Calculated properties

K2SI3Br3 in Fmm2, #42, +2.4% biaxial strain parallel to (001), zero out-of-plane strain by M06-2X => calculated bandgap energy 3.63 eV
intermetallic Fe2Mn3Pt2Ni in Pmm2, #25, +3% biaxial strain parallel to (001), zero out-of-plane strain by DFT-PBEsol (remark: doubtful) => strain energy per atom 27.88 meV per atom
SrTeO3·H2O in P2_1/c, #14, holes by HSE06+SOC (remark: The holes are so heavy that they may hop rather than move in bands, which the calculation assumes) => maximum power factor divided by relaxation time at room temperature 6.2 ×10¹⁰ W/(m K² s), maximum power factor divided by relaxation time at 600 K 8.1 ×10¹⁰ W/(m K² s), maximum power factor divided by relaxation time at 900 K 8.5 ×10¹⁰ W/(m K² s)
intermetallic V4Mo2MnFe in Pmm2, #25 by DFT-PBEsol => volume per atom 12.7 A^3/atom
intermetallic VAu2 in Cmcm, #63, -1.5% uniaxial strain parallel to [100] by PET-OMat-S (machine-learned potential) (remark: doubtful) => volume per atom 16.7 A^3/atom [lab value: unstrained VAu2 (Cmcm): volume 15.93 Å³/atom (diffraction)]
β-SeO2 (110), outermost layer O, subsurface SeO by r2SCAN+rVV10 => lowest empty surface level below the bottom of the conduction band 0.17 eV, tensile surface stress τ averaged over in-plane directions 0.5 N/m
barium phosphide (BaP8) in P-1, #2, (010) surface plane, outermost layer P, subsurface BaP2 by DFT-r2SCAN => tensile surface stress τ averaged over in-plane directions 0.7 N/m
Mg3BiSb in P-1 by r2SCAN+rVV10 and r2SCAN => valence-band Fröhlich constant 0.703, binding energy of the hole polaron 21 meV, polaron-renormalised hole mass 0.62 m0, average ħω_LO 29 meV
zirconium silicide (Zr2Si) in Pnma, #62 by DFT-r2SCAN => maximum distance from Zr to its first-shell neighbors 3.272 angstrom
zirconium zinc sulfide (Zr3ZnS) in Cmcm, #63 by DFT-r2SCAN => modulus of rigidity (G) 39 GPa, Young's modulus 106 GPa
GeSiB2As4O13 (101) in P2_1, #4 by DFT-r2SCAN => surface energy per unit area 0.97 J m⁻²
francium potassium gallium fluoride (Fr2KGa3F12) in R-3m, #166 by DFT-r2SCAN => m* of holes parallel to the (001) plane 18 m0, c-axis hole effective mass 43 m0
barium iridium telluride (BaIrTe) in P-6m2, #187 by DFT-r2SCAN => out-of-plane (c-axis) ρλ product 76.30 10⁻¹⁶ Ω m²
CrTiSiN (11-20) in R3m, #160, 5.8-Å-thick slab by DFT-HSE06 => vacuum work function 3.35 eV
BeO(0001)B [P6_3mc]/Ba3P2O8(0001) [R-3m] heterointerface, coincidence cell 2 by r2SCAN+rVV10 with HSE06 band edges => valence band offset ΔEv (positive if lower in Ba3P2O8) -0.888 eV, conduction band offset ΔEc (positive if lower in Ba3P2O8) 1.65 eV
silver gold telluride (AgAuTe2) in Immm, #71 by r2SCAN+rVV10 => tellurium 5p occupation number per atom 4.3, centre of gravity of the occupied Te 5p states with respect to the Fermi energy -3.27 eV
La3Ni2Ga7 in R-3m by DFT-r2SCAN => ħω_p 4.07 eV, rms band velocity at the Fermi level 5.19 ×10⁵ m/s, ρλ 16.2 ×10⁻¹⁶ Ω m², lowest plasma frequency ωp 3.83 eV, highest plasma frequency ωp in any direction 4.19 eV, ρ × λ (best axis) 14.9 ×10⁻¹⁶ Ω m²
La4FeSb2S10 in Pbcm, #57 by DFT-r2SCAN => me* (DOS) 3.2 m0, Nc at room temperature 1.4e+20 cm^-3, separation between the lowest conduction band and the next one of the same spin 0.02 eV, hole mass 2.7 m0, density-of-states mass md* for holes 3.3 m0, effective density of states at the valence band edge at room temperature 1.5e+20 cm^-3
intermetallic Co5Pd2Ni in R3m, #160 by DFT-PBEsol => magnetic moment per atom 1.23 μB/atom
cobalt phosphide (Co2P) in Pnma, #62 by DFT-r2SCAN => σ_abs/V for a small spherical nanoparticle in water at λ = 400–700 nm 12 μm²/μm³, σ_abs/V for a small spherical nanoparticle in water at λ = 700–1350 nm 3.9 μm²/μm³
ordered InAs0.5P0.5 in P-4m2, #115, neutral P vacancy, phosphorus chemical potential at its upper limit by r2SCAN+rVV10 => formation enthalpy 2.95 eV
rubidium zinc bromide (Rb6ZnBr8) in R-3, #148 by r2SCAN+rVV10 => volume per atom 35.5 A^3/atom
silver vanadium fluoride (AgVF6) in C2/m, #12 by r2SCAN, harmonic => lowest zone-center optical phonon frequency from r2SCAN (imaginary modes shown as negative) -32 1/cm, highest Γ-point phonon frequency without LO-TO splitting (r2SCAN) 640 1/cm, min. cell-doubling phonon freq. (r2SCAN, imaginary as negative) -30 1/cm, r²SCAN minimum phonon frequency (negative if imaginary, otherwise set to 0) -32 1/cm, upper limit of the r2SCAN phonon spectrum 722 1/cm
ScCrIr2Sb2 in Pmn21 by DFT-r2SCAN => scandium 3d occupation number per atom 1.8, centre of gravity of the occupied Sc 3d states with respect to the Fermi energy -2.18 eV, chromium 3d occupation number per atom 4.9, centre of gravity of the occupied Cr 3d states with respect to the Fermi energy -1.81 eV, iridium 5d occupation number per atom 8.2, centre of gravity of the occupied Ir 5d states with respect to the Fermi energy -2.91 eV